At the r2SCAN level, kyanite (Al2SiO5) in P-1 (evaluated at temperature T = 300 K) shows a phonon thermal conductivity along the a axis of 24 W m⁻¹ K⁻¹, a lattice thermal conductivity κl in the b direction of 22 W m⁻¹ K⁻¹ and a phonon thermal conductivity parallel to c of 24 W m⁻¹ K⁻¹. When it is measured, the thermal conductivity is 12.3 W/(m K) (polycrystal, 308 K, steady-state) and the thermal conductivity is 14.2 W/(m K) (kyanite, polycrystal, 298 K).
According to r2SCAN, Bi2TbO4Cl in P4/mmm (evaluated at temperature T = 300 K) has a phonon thermal conductivity along the a axis of 9.6 W m⁻¹ K⁻¹, a lattice thermal conductivity κl in the b direction of 9.6 W m⁻¹ K⁻¹ and a phonon thermal conductivity parallel to c of 1.2 W m⁻¹ K⁻¹.
At the r2SCAN level, PtNiSi2 in P21/m (evaluated at temperature T = 600 K) (remark: metallic, and in good metals electrons carry most of the heat; by r2SCAN, their part is 34 W/(m K) at 300 K; the lattice part leaves out scattering by electrons, so may be too high) shows a phonon thermal conductivity of 2.7 W m⁻¹ K⁻¹, an isotope-pure lattice thermal conductivity (LTC) of 2.7 W m⁻¹ K⁻¹, a phonon thermal conductivity for a grain size of 100 nm of 2.0 W m⁻¹ K⁻¹, a phonon thermal diffusivity Dph of 0.91 mm²/s, a volumetric heat capacity at constant volume of 2.97 MJ/(m³ K) and a heat-capacity-weighted anharmonic phonon linewidth as a percentage of frequency of 3.8.
According to r2SCAN+U, 2H-CuFeO2 in P63/mmc (at 600 K) has a phonon thermal conductivity of 9.9 W m⁻¹ K⁻¹, an isotope-pure lattice thermal conductivity (LTC) of 9.9 W m⁻¹ K⁻¹, a phonon thermal conductivity for a grain size of 100 nm of 6.4 W m⁻¹ K⁻¹, a phonon thermal diffusivity Dph of 2.9 mm²/s, a volumetric heat capacity at constant volume of 3.39 MJ/(m³ K) and a heat-capacity-weighted anharmonic phonon linewidth as a percentage of frequency of 4.5.
According to r2SCAN, BaSr3O4 in Pm-3m (at 300 K) has a phonon thermal conductivity of 4.0 W m⁻¹ K⁻¹, an isotope-pure lattice thermal conductivity (LTC) of 4.0 W m⁻¹ K⁻¹, a phonon thermal conductivity for a grain size of 100 nm of 2.6 W m⁻¹ K⁻¹, a phonon thermal diffusivity Dph of 1.9 mm²/s, a volumetric heat capacity at constant volume of 2.07 MJ/(m³ K) and a heat-capacity-weighted anharmonic phonon linewidth as a percentage of frequency of 5.7.
At the r2SCAN level, CuRhLa2As2O2 in P-4m2 (evaluated at temperature T = 300 K) (remark: metallic, and in good metals electrons carry most of the heat; the lattice part leaves out scattering by electrons, so may be too high) shows a phonon thermal conductivity along the a axis of 3.1 W m⁻¹ K⁻¹, a lattice thermal conductivity κl in the b direction of 3.1 W m⁻¹ K⁻¹ and a phonon thermal conductivity parallel to c of 0.68 W m⁻¹ K⁻¹.
According to r2SCAN+U, Cr2(PO4)I in P21/c (at 300 K) has a phonon thermal conductivity of 2.4 W m⁻¹ K⁻¹, an isotope-pure lattice thermal conductivity (LTC) of 2.4 W m⁻¹ K⁻¹, a phonon thermal conductivity for a grain size of 100 nm of 2.0 W m⁻¹ K⁻¹, a phonon thermal diffusivity Dph of 1.2 mm²/s, a volumetric heat capacity at constant volume of 1.95 MJ/(m³ K) and a heat-capacity-weighted anharmonic phonon linewidth as a percentage of frequency of 1.9.
According to r2SCAN+rVV10, Ba4SiP4 in P-43n (evaluated at temperature T = 300 K) has a phonon thermal conductivity of 2.4 W m⁻¹ K⁻¹, an isotope-pure lattice thermal conductivity (LTC) of 2.4 W m⁻¹ K⁻¹, a phonon thermal conductivity for a grain size of 100 nm of 1.3 W m⁻¹ K⁻¹, a phonon thermal diffusivity Dph of 1.9 mm²/s, a volumetric heat capacity at constant volume of 1.26 MJ/(m³ K) and a heat-capacity-weighted anharmonic phonon linewidth as a percentage of frequency of 2.5.
At the r2SCAN+rVV10 level, SrBa8Sb6 in R-3 (evaluated at temperature T = 300 K) shows a phonon thermal conductivity of 1.0 W m⁻¹ K⁻¹, an isotope-pure lattice thermal conductivity (LTC) of 1.0 W m⁻¹ K⁻¹, a phonon thermal conductivity for a grain size of 100 nm of 0.72 W m⁻¹ K⁻¹, a phonon thermal diffusivity Dph of 1.1 mm²/s, a volumetric heat capacity at constant volume of 0.94 MJ/(m³ K) and a heat-capacity-weighted anharmonic phonon linewidth as a percentage of frequency of 3.3.
According to r2SCAN, CaSrSi in Pnma (evaluated at temperature T = 600 K) has a phonon thermal conductivity along the a axis of 1.2 W m⁻¹ K⁻¹, a lattice thermal conductivity κl in the b direction of 1.3 W m⁻¹ K⁻¹ and a phonon thermal conductivity parallel to c of 1.3 W m⁻¹ K⁻¹.
According to r2SCAN+U, V2CaO5 in Pmmn (evaluated at temperature T = 300 K) has a phonon thermal conductivity along the a axis of 8.2 W m⁻¹ K⁻¹, a lattice thermal conductivity κl in the b direction of 6.6 W m⁻¹ K⁻¹ and a phonon thermal conductivity parallel to c of 4.4 W m⁻¹ K⁻¹.
At the r2SCAN level, 2H-GaCuO2 (evaluated at temperature T = 300 K) shows a phonon thermal conductivity along the a axis of 24 W m⁻¹ K⁻¹, a lattice thermal conductivity κl in the b direction of 24 W m⁻¹ K⁻¹ and a phonon thermal conductivity parallel to c of 47 W m⁻¹ K⁻¹.
According to r2SCAN+rVV10, In5CuSe4S4 in P-42m (evaluated at temperature T = 300 K) has a phonon thermal conductivity along the a axis of 4.0 W m⁻¹ K⁻¹, a lattice thermal conductivity κl in the b direction of 4.0 W m⁻¹ K⁻¹ and a phonon thermal conductivity parallel to c of 2.9 W m⁻¹ K⁻¹.
According to r2SCAN, olivine-type Ca2SiS4 (evaluated at temperature T = 600 K) has a phonon thermal conductivity of 2.0 W m⁻¹ K⁻¹, an isotope-pure lattice thermal conductivity (LTC) of 2.0 W m⁻¹ K⁻¹, a phonon thermal conductivity for a grain size of 100 nm of 1.7 W m⁻¹ K⁻¹, a phonon thermal diffusivity Dph of 1.3 mm²/s, a volumetric heat capacity at constant volume of 1.62 MJ/(m³ K) and a heat-capacity-weighted anharmonic phonon linewidth as a percentage of frequency of 3.2.
According to r2SCAN, HfNd2S5 in Pnma (evaluated at temperature T = 300 K) has a phonon thermal conductivity along the a axis of 2.2 W m⁻¹ K⁻¹, a lattice thermal conductivity κl in the b direction of 3.6 W m⁻¹ K⁻¹ and a phonon thermal conductivity parallel to c of 3.1 W m⁻¹ K⁻¹.
At the r2SCAN+U level, SrMnO4B in Pnma (evaluated at temperature T = 600 K) shows a phonon thermal conductivity of 1.9 W m⁻¹ K⁻¹, an isotope-pure lattice thermal conductivity (LTC) of 2.0 W m⁻¹ K⁻¹, a phonon thermal conductivity for a grain size of 100 nm of 1.7 W m⁻¹ K⁻¹, a phonon thermal diffusivity Dph of 0.61 mm²/s, a volumetric heat capacity at constant volume of 3.07 MJ/(m³ K) and a heat-capacity-weighted anharmonic phonon linewidth as a percentage of frequency of 5.7.
At the r2SCAN+rVV10 level, Bi4VTe7 in P-3m1 (at 300 K) shows a phonon thermal conductivity of 1.5 W m⁻¹ K⁻¹, an isotope-pure lattice thermal conductivity (LTC) of 1.5 W m⁻¹ K⁻¹, a phonon thermal conductivity for a grain size of 100 nm of 1.1 W m⁻¹ K⁻¹, a phonon thermal diffusivity Dph of 1.2 mm²/s, a volumetric heat capacity at constant volume of 1.23 MJ/(m³ K) and a heat-capacity-weighted anharmonic phonon linewidth as a percentage of frequency of 2.0.
At the r2SCAN+rVV10 level, NiIn2Se4 in P1 (at 300 K) shows a phonon thermal conductivity of 2.0 W m⁻¹ K⁻¹, an isotope-pure lattice thermal conductivity (LTC) of 2.0 W m⁻¹ K⁻¹, a phonon thermal conductivity for a grain size of 100 nm of 1.4 W m⁻¹ K⁻¹, a phonon thermal diffusivity Dph of 1.3 mm²/s, a volumetric heat capacity at constant volume of 1.52 MJ/(m³ K) and a heat-capacity-weighted anharmonic phonon linewidth as a percentage of frequency of 1.6.
At the r2SCAN+rVV10 level, LaGaSe2 in Pm (at 600 K) shows a phonon thermal conductivity of 1.8 W m⁻¹ K⁻¹, an isotope-pure lattice thermal conductivity (LTC) of 1.8 W m⁻¹ K⁻¹, a phonon thermal conductivity for a grain size of 100 nm of 1.4 W m⁻¹ K⁻¹, a phonon thermal diffusivity Dph of 1.0 mm²/s, a volumetric heat capacity at constant volume of 1.67 MJ/(m³ K) and a heat-capacity-weighted anharmonic phonon linewidth as a percentage of frequency of 3.7.
According to r2SCAN, Sn4Pt in Ccce (evaluated at temperature T = 300 K) (remark: metallic, and in good metals electrons carry most of the heat; the lattice part leaves out scattering by electrons, so may be too high) has a phonon thermal conductivity of 2.7 W m⁻¹ K⁻¹, an isotope-pure lattice thermal conductivity (LTC) of 2.7 W m⁻¹ K⁻¹, a phonon thermal conductivity for a grain size of 100 nm of 1.7 W m⁻¹ K⁻¹, a phonon thermal diffusivity Dph of 1.6 mm²/s, a volumetric heat capacity at constant volume of 1.69 MJ/(m³ K) and a heat-capacity-weighted anharmonic phonon linewidth as a percentage of frequency of 1.8.
At the r2SCAN level, Y2TeO6 in P21/c (at 300 K) shows a phonon thermal conductivity along the a axis of 5.1 W m⁻¹ K⁻¹, a lattice thermal conductivity κl in the b direction of 4.8 W m⁻¹ K⁻¹ and a phonon thermal conductivity parallel to c of 2.6 W m⁻¹ K⁻¹.
According to r2SCAN, Zr5Ge4 in P41212 (evaluated at temperature T = 300 K) (remark: metallic, and in good metals electrons carry most of the heat; the lattice part leaves out scattering by electrons, so may be too high) has a phonon thermal conductivity of 4.6 W m⁻¹ K⁻¹, an isotope-pure lattice thermal conductivity (LTC) of 4.8 W m⁻¹ K⁻¹, a phonon thermal conductivity for a grain size of 100 nm of 3.1 W m⁻¹ K⁻¹, a phonon thermal diffusivity Dph of 2.3 mm²/s, a volumetric heat capacity at constant volume of 2.01 MJ/(m³ K) and a heat-capacity-weighted anharmonic phonon linewidth as a percentage of frequency of 0.50.
At the r2SCAN level, ScPtBiO6 in P42nm (evaluated at temperature T = 600 K) shows a phonon thermal conductivity of 6.0 W m⁻¹ K⁻¹, an isotope-pure lattice thermal conductivity (LTC) of 6.0 W m⁻¹ K⁻¹, a phonon thermal conductivity for a grain size of 100 nm of 4.2 W m⁻¹ K⁻¹, a phonon thermal diffusivity Dph of 1.9 mm²/s, a volumetric heat capacity at constant volume of 3.13 MJ/(m³ K) and a heat-capacity-weighted anharmonic phonon linewidth as a percentage of frequency of 2.9.
According to r2SCAN+U, ScNi2BiO6 in R3 (evaluated at temperature T = 300 K) has a phonon thermal conductivity along the a axis of 11 W m⁻¹ K⁻¹, a lattice thermal conductivity κl in the b direction of 11 W m⁻¹ K⁻¹ and a phonon thermal conductivity parallel to c of 11 W m⁻¹ K⁻¹.
At the r2SCAN+U level, TaMnMg2O6 in P1 (evaluated at temperature T = 300 K) shows a phonon thermal conductivity of 7.2 W m⁻¹ K⁻¹, an isotope-pure lattice thermal conductivity (LTC) of 7.2 W m⁻¹ K⁻¹, a phonon thermal conductivity for a grain size of 100 nm of 4.4 W m⁻¹ K⁻¹, a phonon thermal diffusivity Dph of 2.5 mm²/s, a volumetric heat capacity at constant volume of 2.93 MJ/(m³ K) and a heat-capacity-weighted anharmonic phonon linewidth as a percentage of frequency of 1.7.
According to r2SCAN, Ba2Ho(BO3)2Cl in P21/m (at 300 K) has a phonon thermal conductivity of 1.4 W m⁻¹ K⁻¹, an isotope-pure lattice thermal conductivity (LTC) of 1.5 W m⁻¹ K⁻¹, a phonon thermal conductivity for a grain size of 100 nm of 1.2 W m⁻¹ K⁻¹, a phonon thermal diffusivity Dph of 0.77 mm²/s, a volumetric heat capacity at constant volume of 1.88 MJ/(m³ K) and a heat-capacity-weighted anharmonic phonon linewidth as a percentage of frequency of 3.7.
According to r2SCAN+rVV10, RhGaSe3 in Pnma (evaluated at temperature T = 600 K) has a phonon thermal conductivity of 4.9 W m⁻¹ K⁻¹, an isotope-pure lattice thermal conductivity (LTC) of 5.0 W m⁻¹ K⁻¹, a phonon thermal conductivity for a grain size of 100 nm of 3.3 W m⁻¹ K⁻¹, a phonon thermal diffusivity Dph of 2.9 mm²/s, a volumetric heat capacity at constant volume of 1.73 MJ/(m³ K) and a heat-capacity-weighted anharmonic phonon linewidth as a percentage of frequency of 1.4.
According to r2SCAN, GdK2F5 in Pnma (evaluated at temperature T = 300 K) has a phonon thermal conductivity along the a axis of 1.0 W m⁻¹ K⁻¹, a lattice thermal conductivity κl in the b direction of 1.5 W m⁻¹ K⁻¹ and a phonon thermal conductivity parallel to c of 0.99 W m⁻¹ K⁻¹.
At the r2SCAN level, MgSrGe in P4/nmm (evaluated at temperature T = 600 K) shows a phonon thermal conductivity of 2.2 W m⁻¹ K⁻¹, an isotope-pure lattice thermal conductivity (LTC) of 2.2 W m⁻¹ K⁻¹, a phonon thermal conductivity for a grain size of 100 nm of 1.9 W m⁻¹ K⁻¹, a phonon thermal diffusivity Dph of 1.4 mm²/s, a volumetric heat capacity at constant volume of 1.56 MJ/(m³ K) and a heat-capacity-weighted anharmonic phonon linewidth as a percentage of frequency of 2.9.
At the r2SCAN+U level, RbFe(SO4)2 in P-3 (at 300 K) shows a phonon thermal conductivity along the a axis of 2.2 W m⁻¹ K⁻¹, a lattice thermal conductivity κl in the b direction of 2.2 W m⁻¹ K⁻¹ and a phonon thermal conductivity parallel to c of 0.77 W m⁻¹ K⁻¹.
According to r2SCAN, X1-Ho2SiO5 (evaluated at temperature T = 600 K) has a phonon thermal conductivity along the a axis of 1.4 W m⁻¹ K⁻¹, a lattice thermal conductivity κl in the b direction of 1.8 W m⁻¹ K⁻¹ and a phonon thermal conductivity parallel to c of 1.8 W m⁻¹ K⁻¹.
At the r2SCAN level, SrGeOS in Pbcm (evaluated at temperature T = 600 K) shows a phonon thermal conductivity along the a axis of 1.2 W m⁻¹ K⁻¹, a lattice thermal conductivity κl in the b direction of 1.9 W m⁻¹ K⁻¹ and a phonon thermal conductivity parallel to c of 4.7 W m⁻¹ K⁻¹.